DFT results

vdW-DF3-opt1 predicts that Ga₂Sb₂Se₃Te₃ in P2/m has a mean atomic volume of 26.7 Å³/atom.

HSE06 predicts that Cs₂HgF₅ in P4/mmm has a lowest optical-branch frequency at the BZ center (negative for an imaginary mode) of 32.97 cm^-1.

r²SCAN+rVV10 with HSE06 band edges predicts that an oxygen-for-chlorine substitution in orthorhombic CsAgCl₂ (4c site (0, 0.72, 0.25), most favorable growth conditions for this defect) (remark: further charges may be stable) has a defect formation energy of the 0 charge state for E_F at the valence band edge of 1.41 eV and a defect formation energy of the -1 charge state for E_F at the valence band edge of 3.06 eV.

r²SCAN shifted to the HSE06 gap gives Ba₂LaInO₅ in Cmc2₁ a direct absorption onset at α = 1 μm⁻¹ of 4.20 eV, a calculated absorption threshold measured from the band-gap energy of 0.34 eV, a direct absorption onset at α = 10 μm⁻¹ of 5.02 eV, an α_dir(589 nm) of 0.00 per μm and a photovoltaic efficiency limit of a 0.5 μm film from direct optical transitions of 0.0 %.

r2SCAN gives Rb₂KHgF₆ in P-1 a magnetization of 0.061 T.

r2SCAN predicts that Fr3Mg2F7 in I4/mmm has an effective mass of electrons of 0.42 m0.

r²SCAN with HSE06 band edges gives the a-ZrO₂/largely disordered Ca interface (remark: a learned potential made the glass; doubtful) a Φ_Bp of 4.414 eV.

r2SCAN predicts that Ac₂O₂Se in P-3m1 has a mean Bader effective charge Q_B of Ac of 2.16 e, a mean Bader effective charge Q_B of O of -1.46 e and a mean Bader effective charge Q_B of Se of -1.40 e.

r²SCAN+U predicts that LiLa₂CrO₆ in P-1 has an effective mass of electrons of 8.60 m0.

r2SCAN predicts that Mg₂GeSe₄ in Pnma has a density ρ of 4.32 g/cc, an E_hull (compound itself excluded from the hull) of -15 meV/atom and a cohesive energy of the solid of 3.48 eV atom⁻¹.

r2SCAN gives Ti₂Ta₄Al₇ in R-3m a calculated band-gap energy of 0.00 eV.

r²SCAN+rVV10 predicts that CsSbSe₂ in P2₁/c has a n(Cs 5p) per atom summed over filled states of 6.0, a mean energy of the filled cesium 5p states measured from the valence band edge of -8.20 eV, a n(Sb 5s) per atom summed over filled states of 1.8, a mean energy of the filled antimony 5s states measured from the valence band edge of -8.43 eV, a n(Sb 5p) per atom summed over filled states of 2.6 and a n(Se 4p) per atom summed over filled states of 4.7.

r2SCAN predicts that La₂Pt₆P in C2/m has a plasma energy of 3.30 eV, an RMS Fermi velocity of 4.95 ×10⁵ m/s, an electrical resistivity times electron MFP of 23.8 ×10⁻¹⁶ Ω m², a minimum plasma energy ħω_p of 2.82 eV, a largest principal plasma frequency of 3.83 eV and a ρλ product along the best axis of 17.7 ×10⁻¹⁶ Ω m².

r2SCAN gives Zr5Ru6Zn in Immm a lightness in the CIE L*a*b* color space of 75, an a* (CIELAB colour) of 2, a CIELAB b* (+ yellow, − blue) of -2 and a colour coordinate C* (CIELAB) of 3.

BEEF-vdW predicts that Ga₂BiSbS₄ in P2 (remark: doubtful: the cell and its end members may not have kept one structure) has an enthalpy of mixing ΔH_mix from the P2/c end members GaBiS₂ and GaSbS₂ of -1.056 meV/atom.

r²SCAN+U predicts that SrAgPuCl₆ in P-31c has a mean Bader effective charge Q_B of Ag of 0.68 e, a mean Bader effective charge Q_B of Sr of 1.63 e, a mean Bader effective charge Q_B of Pu of 2.05 e and a mean Bader effective charge Q_B of Cl of -0.73 e.

rVV10 predicts that MgVI₄ in R-3m (+1.2% uniaxial strain parallel to [11-20]) has a magnetization M of 0.50 μB/atom.

HSE06 predicts that an arsenic-for-lanthanum substitution in amorphous O₆₀La₄₀ (remark: this method missed its lab check; a learned potential made the glass) has a std. dev. over sites, vertical level vs. VBM, +1 → +2 of 0.31 eV, a std. dev. over sites, vertical level vs. VBM, +1 → 0 of 0.32 eV and a std. dev. over sites, vertical level vs. VBM, -1 → 0 of 0.25 eV.

HSE06 predicts that an oxygen interstitial next to a titanium-for-zirconium substitution in baddeleyite (ZrO₂) has a metastable (0/−) thermodynamic transition level above the valence band edge of 2.74 eV, a metastable (0/−) thermodynamic transition level below the conduction band edge of 2.47 eV, a metastable (−/2−) thermodynamic transition level above the valence band edge of 1.98 eV and a metastable (−/2−) thermodynamic transition level below the conduction band edge of 3.23 eV.

r²SCAN+SOC gives holes in SrV2O6 in C222 (remark: The holes are so heavy that they may hop rather than move in bands, which the calculation assumes) a S (900 K, doping 1e+18 cm⁻³) of 835 uV/K, a S (900 K, doping 1e+19 cm⁻³) of 637 uV/K, a S (900 K, doping 1e+20 cm⁻³) of 439 uV/K and a S (900 K, doping 1e+21 cm⁻³) of 242 uV/K.

r²SCAN+rVV10 predicts that RbKAgBi in Amm2 has an E_form of -0.39 eV atom⁻¹.

r2SCAN predicts that a dilute P solute in NiSi2 in Fm-3m (remark: it replaces Si) has an enthalpy of dissolution per solute atom at saturation of 0.83 eV and a relaxation volume ΔV_rel of 2.0 Å³ per solute atom.

r2SCAN predicts that Zn₂ScTi₂TaO₁₀ in Pbcm has a mean atomic volume of 12.1 Å³/atom.

r2SCAN predicts that NaTaN2 in R-3m has a d_NN(Ta–N) of 2.10 Å and a d_NN(Na–N) of 2.50 Å.

HSE06+SOC gives valence-band holes in Ti(AsO₄)F in C2/c a peak relaxation-time-normalized power factor at 300 K of 7.0 ×10¹⁰ W/(m K² s), a peak relaxation-time-normalized power factor at 600 K of 15 ×10¹⁰ W/(m K² s) and a peak relaxation-time-normalized power factor at 900 K of 22 ×10¹⁰ W/(m K² s).

PBEsol predicts that La₂FeAlSe₆ in Fm-3m has an E_form of -0.98 eV atom⁻¹.

r²SCAN+SOC gives CsK₂Sn₂Br₇ in Imm2 a r2SCAN gap with SOC of 1.85 eV.

r²SCAN+SOC predicts that valence-band holes in Bi₂WO₆ in C2/m has a S (900 K, doping 1e+18 cm⁻³) of 774 uV/K, a S (900 K, doping 1e+19 cm⁻³) of 576 uV/K, a S (900 K, doping 1e+20 cm⁻³) of 377 uV/K and a S (900 K, doping 1e+21 cm⁻³) of 183 uV/K.

PET-OMat-S+D3(BJ) (machine-learned potential) predicts that emplectite (CuBiS₂) has a direction-averaged lattice contribution to the thermal conductivity at 300 K of 2.779 W/(m·K) and a directionally averaged lattice thermal conductivity at 300 K without isotope scattering of 2.785 W/(m·K). Measurements on it find a thermal conductivity of 0.5 W/(m K) (300 K).

r2SCAN gives Ti₃Ru₂Pt in P4/mmm a PDOS(E_F) of titanium 3d orbitals per eV per atom of Ti of 1.03, a PDOS(E_F) of ruthenium 4d orbitals per eV per atom of Ru of 0.29 and a PDOS(E_F) of platinum 5d orbitals per eV per atom of Pt of 0.58.

r²SCAN+rVV10 shifted to the HSE06 gap predicts that C₁₆H₁₁NOS in Cc has a long-wavelength refractive index of 1.94, an electronic dielectric constant of 3.76, an optical constant n at 589 nm of 2.04, a Δn (long-wavelength limit) of 0.438, a refractive-index anisotropy at 589 nm of 0.541 and an Abbe value of 11.

r2SCAN gives La2Pt4Ge3P in Pm an average Bader volume per La atom of 20.6 Å³, an average Bader volume per Pt atom of 21.8 Å³, an average Bader volume per Ge atom of 15.5 Å³ and an average Bader volume per P atom of 15.6 Å³.